Measurements on unstrained SiC (cubic, F-43m) find a smallest direct gap of 6.0 eV (300 K). According to HSE06@PBE, 3C-SiC [F-43m] (+3% (110) biaxial strain, out-of-plane dimension fixed) has a theoretical smallest direct gap of 5.364 eV.

At the r2SCAN level, tantalum vanadium boride (Ta$_2$V$_3$B$_4$) [Immm] shows a bulk modulus of 276 GPa.

At the r2SCAN level, hcp Lu (pressurized to 4 GPa) shows a resistivity times mean free path, ρλ (along c) of 5.704 10⁻¹⁶ Ω m².

According to a calculation of effective masses (r²SCAN on HSE06's structure, without spin-orbit coupling), TlSbO$_3$ [R-3] has a mean hole mass of 1.05 mₑ, a density-of-states mass of the electrons of 0.50 mₑ, an electron mass in the lightest direction of 0.47 mₑ, an electron mass in the heaviest direction of 0.64 mₑ, an electrons' distance to the next band at their edge of 2.69 eV and a density-of-states mass of the holes of 1.67 mₑ.

When KYS2 (R-3m) is measured, the volume is 25.54 Å³/atom (293 K, diffraction). According to PBE, KYS2 [R-3m] has a volume of 26.3 Å³/atom.

According to PBEsol, the Mo-W compound MoW$_3$ [Fm-3m] has a volume of 15.6 Å³/atom.

According to PBEsol, gray tin (Sn) (ε$_{biax}$ = -3% in the (001) plane) has a lowest optical phonon at the zone centre (negative if imaginary) of 189.1 cm⁻¹.

At the r2SCAN level, strontium calcium hafnium oxide (Sr$_3$CaHfO$_6$) [R-3c] shows an energy of formation of -3.28 eV/atom.

At the r2SCAN level, potassium tantalum selenide (KTa$_2$Se$_4$) [Imm2] shows a density of 6.66 g/cm³, a cohesive energy of 4.95 eV/atom and a states at Fermi level of 0.43 per eV per atom.

According to HSE06+D3, calcium indium selenide (CaIn$_2$Se$_4$) [I-4] has a net moment of 0.00 μB/atom.

According to PET-OMAD-S (machine-learned potential), LaRu2P2 [I4/mmm] has a shear modulus (Hill average) of 64.71 GPa, a Young's modulus (Hill average) of 162.2 GPa, an elastic constant C11 of 287.4 GPa, an elastic constant C12 of 114.6 GPa, an elastic constant C13 of 58.05 GPa and an elastic constant C33 of 103.6 GPa.

According to r²SCAN+D4, thorium telluride (ThTe$_2$) [P4/nmm] has a density of 8.32 g/cm³ and an energy above competing phases of 116 meV/atom.

At the HSE06+D3 level, PbMgI4 [C2/m] shows an energy of formation of -0.92 eV/atom.

At the PET-OMAD-S (machine-learned potential) level, cadmium zinc sulfide (Cd$_3$ZnS$_4$) [P-4m2] shows a volume of 23.3 Å³/atom.

According to PET-OMat-S (machine-learned potential), scandium indium nitride (ScInN$_2$) [P3m1] has a lowest optical phonon at the zone centre (negative if imaginary) of 77.35 cm⁻¹.

At the rSCAN level, magnesium zinc telluride (MgZnTe$_2$) [P3m1] shows a theoretical smallest direct gap of 1.888 eV.